Task: estimate the HSE06 hybrid DFT result for the Al₂Ga₂P₃As (112̄0) surface [P3m1] (7.8 Å thick film).
Answer: theoretical smallest direct gap 2.535 eV

Q: What does r2SCAN meta-GGA give for bismuth incorporated on the scandium sublattice (next to 3 Ge, 10 Sc and 2 Te) in Sc₁₀Ge₃Te₃ [P6̄2m] (substitution level 1/20)?
A: The substitution energy is 1.9 eV.

Task: estimate the r2SCAN+rVV10 result for Pu₂BrCl₄ [R3̄m].
Answer: sizes of spin moments (with spin-orbit coupling, Pu) 5.01 μB and net spin moment (with spin-orbit coupling) 10.72 μB per formula unit

Q: What does r2SCAN+rVV10 give for UCuCsS₄ [P2₁/m]?
A: The formation energy is -1.2 eV/atom.

Q: What does HSE12s give for Cd₃BeSeTe₃ [Amm2] (keeping the BeZn₃SeTe₃ lattice)?
A: The theoretical band gap is 2.3 eV.

Task: estimate the r2SCAN+rVV10 result for C₇H₈O₉PbS [P1̄].
Answer: electrons per atom (filled shells, Pb 6s) 1.9, band centre from the valence band top (filled shells, Pb 6s) -5.54 eV, electrons per atom (filled shells, Pb 6p) 0.8, band centre from the valence band top (filled shells, Pb 6p) -4.11 eV, electrons per atom (filled shells, H 1s) 0.4 and band centre from the valence band top (filled shells, H 1s) -7.07 eV

Q: What does r2SCAN+rVV10 give for BaSrAg2Bi2 [P-3m1]?
A: The states at the Fermi level per eV per atom of its element (Ba 5d) is 0.002, the states at the Fermi level per eV per atom of its element (Sr 4d) is 0.001, the states at the Fermi level per eV per atom of its element (Ag 4d) is 0.001, the states at the Fermi level per eV per atom of its element (Bi 6s) is 0.001 and the states at the Fermi level per eV per atom of its element (Bi 6p) is 0.010.

Task: estimate the r2SCAN meta-GGA result for AgCuAl2Se4 [I-42m].
Answer: rms displacement along one axis at 0 K (Ag) 0.053 Å, rms displacement along one axis at 0 K (Cu) 0.056 Å, rms displacement along one axis at 0 K (Al) 0.053 Å and rms displacement along one axis at 0 K (Se) 0.044 Å

Q: What does r2SCAN + SOC give for Ta₂SnSrO₇ [I4̄m2] (remark: The undoped crystal's own electrons and holes change the coefficient by 10 μV/K or more up to 10¹⁸ per cm³ at 600 K and up to 10¹⁹ at 900 K, and the second set's often at heavier doping and lower temperature too. Those values, of which some even have their sign reversed, hang on the gap, and on giving electrons and holes the same relaxation time. r2SCAN usually makes a gap too narrow. HSE06 gives these bands a gap of 1.33 eV)?
A: The undoped conductivity over relaxation time (a, 600 K) is 0.010 ×10¹⁸ per Ω m s, the undoped conductivity over relaxation time (a, 900 K) is 0.17 ×10¹⁸ per Ω m s, the undoped conductivity over relaxation time (c, 600 K) is 3.5e-06 ×10¹⁸ per Ω m s and the undoped conductivity over relaxation time (c, 900 K) is 5.3e-05 ×10¹⁸ per Ω m s.

Task: estimate the r2SCAN+rVV10 with HSE06 band edges result for a hexagonal Ti₂AlC(0001)/cubic BeS(100) Schottky contact (remark: this method failed a lab check: a barrier's change between two metals on one substrate).
Answer: electron barrier 1.41 eV and hole barrier 2.67 eV

Task: estimate the r2SCAN + SOC result for Ni₂MnLa₂ [Immm].
Answer: orbital moments (spins along [−0.29 0 1], La) -0.003 μB

Q: What does r2SCAN meta-GGA give for Mn₆CaGe₆ [P6/mmm]?
A: The mean Bader charge (Ca) is 1.30 e, the mean Bader charge (Mn) is 0.28 e and the mean Bader charge (Ge) is -0.50 e.

Task: estimate the r2SCAN with HSE06 band edges result for a tellurium monovacancy in HgCu₂SiTe₂S₂ [C2] (optimal growth conditions for forming the defect).
Answer: formation energy with Fermi level at valence band top (charge +2) 1.39 eV, formation energy with Fermi level at valence band top (charge 0) 1.04 eV, formation energy with Fermi level at valence band top (charge -1) 1.87 eV and formation energy with Fermi level at valence band top (charge -2) 3.04 eV

Task: estimate the r2SCAN meta-GGA result for AuNi₂Ba₈ [C2/m].
Answer: states at Fermi level with spin-orbit coupling 0.72 per eV per atom

Q: What does r2SCAN with the coupling to phonons give for ZnV₂ [Fmmm] (spin-orbit: if heavy)?
A: The Sommerfeld coefficient γ in r2SCAN, with any correction for spin-orbit coupling is 7.04 mJ/(mol K²).

Task: estimate the HSE06 hybrid DFT result for In₄ZnMg₃As₄Se₄ [R3m].
Answer: energy of mixing from ZnInAsSe and MgInAsSe in the R3m structure 2.041 meV/atom

Q: What does r2SCAN meta-GGA give for Sn₃Au₈Ca [R3m]?
A: The reflectance (450 nm) is 56 %, the reflectance (550 nm) is 63 %, the reflectance (633 nm) is 64 % and the reflectance (650 nm) is 64 %.

Q: What does HSE06 + SOC give for a Ga₀.₅₆₂₅In₀.₄₃₇₅As/AlSb₀.₃₇₅As₀.₆₂₅ heterostructure, (001) orientation, at the in-plane lattice constant of In₀.₈₁₂₅Ga₀.₁₈₇₅P?
A: The electron barrier from the first layer into the second is 0.705 eV, the hole barrier from the first layer into the second is 0.083 eV, the theoretical first layer's gap is 0.729 eV and the theoretical second layer's gap is 1.517 eV.

Task: estimate the r2SCAN+D3(BJ) result for AlCdB₄ [Immm].
Answer: density of states within about 0.2 eV of the Fermi level 0.135 states/eV per atom

Task: estimate the r2SCAN and r2SCAN+rVV10 result for CaSrAs₂ [P6̄2m].
Answer: electronic permittivity 7.72, ionic permittivity 4.06, refractive index 2.78, birefringence 0.792, reflectance below the gap 0.221 and electronic polarisability 18.7 Å³ per formula unit

Q: What does r2SCAN+rVV10 give for Ge₀.₂₉Si₀.₁₈Se₀.₅₃ glass (remark: a learned potential made the glass; this method failed its lab check; its conductivities tend to be low)?
A: The Allen-Feldman thermal conductivity (600 K) is 0.174 W/(m K).

Q: What does DFT-LDA give for LaY2Cu [P4mm]?
A: The elastic constant C33 is 62.53 GPa, the elastic constant C44 is 28.79 GPa, the Poisson's ratio (Hill average) is 0.307, the longitudinal speed of sound in a polycrystal is 3.597 km/s, the transverse speed of sound in a polycrystal is 1.897 km/s and the elastic Debye temperature is 213.8 K.

Q: What does r2SCAN meta-GGA give for CaLaY2In4 [R-3m]?
A: The permittivity at 633 nm (ε1) is -3.3 and the permittivity at 633 nm (ε2) is 26.

Q: What does SOGGA give for zinc incorporated on the silver sublattice in Ni₂AgAsO₆ [R3] (substitution level 1/4) (remark: doubtful: it includes the strain energy of another functional's geometry)?
A: The substitution energy is -3.0 eV.

In experiments on C5H4N2O7U (P21/c), the volume is 10.89 Å³/atom (173 K, diffraction).
Q: What does r2SCAN+rVV10 give for C5H4N2O7U [P21/c]?
A: The volume is 11 Å³/atom.

Q: What does r2SCAN+rVV10 give for Cd₇Hg₇GdLiTe₈Se₈ [P1]?
A: The shear modulus is 12 GPa and the Young's modulus is 34 GPa.

Task: estimate the HSE06 hybrid DFT result for Pt₃PdFe₄ [Pmmm].
Answer: theoretical band gap 0.0 eV

Q: What does r2SCAN+rVV10 with HSE06 band edges give for nitrogen incorporated on the selenium sublattice in ScAgP₂Se₆ [P3̄1c] (optimal growth conditions for forming the defect)?
A: The formation energy with Fermi level in mid gap is 1.32 eV.

Q: What does r2SCAN meta-GGA give for Sr₃OS₂ [C2/c]?
A: The bulk modulus is 53 GPa.

Q: What does r2SCAN meta-GGA give for La8LuSc5Al2O24 [P-1]?
A: The electronic permittivity is 4.55, the lowest optical vibration at Γ is 64 cm⁻¹, the highest vibration at Γ, with the longitudinal shift is 706 cm⁻¹ and the mean frequency of the polar vibrations is 140 cm⁻¹.

Task: estimate the r2SCAN+U+rVV10 result for CrHCl₄ [C2/c].
Answer: magnetic moment 0.0 μB/atom

Q: What does r2SCAN with the gap of HSE06, with independent particles give for In₄CaSrAs₄ [P3̄m1]?
A: The film's extinction coefficient k at 365 nm is 2.35 and the film's refractive index n at 365 nm is 4.19.